{"compound": "SrY4Ag5", "space_group": "P4/mmm", "method": "r2SCAN meta-GGA", "bulk modulus B_0 [GPa]": 61}
{"compound": "Sc11RhW12O48", "space_group": "P2/m, no. 10", "method": "r²SCAN+U", "bulk modulus B_0 [GPa]": 221}
{"compound": "Al2TeSe", "space_group": "P63mc, no. 186", "method": "PET-MAD-S 1.6+D3(BJ) (machine-learned potential)", "bulk modulus B_0 [GPa]": 26}
{"compound": "V3C2", "space_group": "Cmcm, no. 63", "method": "PET-OMat-S (machine-learned potential)", "bulk modulus B_0 [GPa]": 270}
{"compound": "AsF5", "space_group": "P63/mmc, no. 194", "method": "r²SCAN+rVV10", "bulk modulus B_0 [GPa]": 16}
{"compound": "K3RbF4", "space_group": "Cmmm", "method": "DFT (PBEsol)", "bulk modulus B_0 [GPa]": 32}
{"compound": "AsS5F", "space_group": "P1, no. 1", "method": "r²SCAN+rVV10", "bulk modulus B_0 [GPa]": 20}
{"compound": "Sc4AsSeS2", "space_group": "P2/m", "method": "r2SCAN meta-GGA", "bulk modulus B_0 [GPa]": 96}
{"compound": "La3Ge2Si2", "space_group": "Immm, no. 71", "method": "r2SCAN meta-GGA", "bulk modulus B_0 [GPa]": 75}
{"compound": "PrAuIn", "space_group": "P-62m, no. 189", "method": "r2SCAN meta-GGA", "bulk modulus B_0 [GPa]": 83}
{"compound": "Cs2UCl6", "space_group": "P-3m1, no. 164", "method": "r²SCAN+U", "bulk modulus B_0 [GPa]": 14}
{"compound": "W", "space_group": "Im-3m", "method": "PET-OMAD, Reuss's bound at 300 K, on a structure that the potential relaxed and DFT didn't", "bulk modulus B_0 [GPa]": 291, "observed": "bulk modulus = 300 GPa (single crystal, from elastic constants)"}
{"compound": "Ni2Ga2Sn", "space_group": "P-3m1, no. 164", "method": "r2SCAN meta-GGA", "bulk modulus B_0 [GPa]": 124}
{"compound": "TlBiS2", "space_group": "R-3m, no. 166", "method": "r2SCAN meta-GGA", "bulk modulus B_0 [GPa]": 46, "observed": "bulk modulus = 37.65 GPa (powder, equation of state under pressure)"}
{"compound": "V6O13", "space_group": "C2/m, no. 12", "method": "r2SCAN meta-GGA", "bulk modulus B_0 [GPa]": 184}
{"compound": "W3Te", "space_group": "Pm-3n, no. 223", "method": "DFT (PBEsol)", "bulk modulus B_0 [GPa]": 248}
{"compound": "MgSr", "space_group": "Pm-3m, no. 221", "method": "MACE-MPA-0 (machine-learned potential)", "bulk modulus B_0 [GPa]": 20}
{"compound": "Li6Zn3(BO3)4", "space_group": "P-1, no. 2", "method": "r2SCAN meta-GGA", "bulk modulus B_0 [GPa]": 84}
{"compound": "VNiGa", "space_group": "I4mm, no. 107", "method": "MACE-MPA-0 (machine-learned potential)", "bulk modulus B_0 [GPa]": 156}
{"compound": "Na2AuBi", "space_group": "Cmcm, no. 63", "method": "r2SCAN meta-GGA", "bulk modulus B_0 [GPa]": 26}
{"compound": "CaZrP2", "space_group": "R-3m", "method": "r2SCAN meta-GGA", "bulk modulus B_0 [GPa]": 86}
{"compound": "quadruple perovskite YMn3Al4O12", "method": "r²SCAN+U", "bulk modulus B_0 [GPa]": 229}
{"compound": "ZrNbB4", "space_group": "Immm, no. 71", "method": "DFT (PBEsol)", "bulk modulus B_0 [GPa]": 275}
{"compound": "Ru2RhNiAl4", "space_group": "P4mm, no. 99", "method": "MACE-MPA-0 (machine-learned potential)", "bulk modulus B_0 [GPa]": 186}